[experimental] Sr3Ge2As4 (P21/c, Z = 4, diffraction): volume of the unit cell = 979.4 Å³, or 27.21 Å³ per atom
[experimental] ReO3 (cubic ReO3 type, Pm-3m, Z = 1, X-ray diffraction): volume of the unit cell = 52.65 Å³, or 13.16 Å³ per atom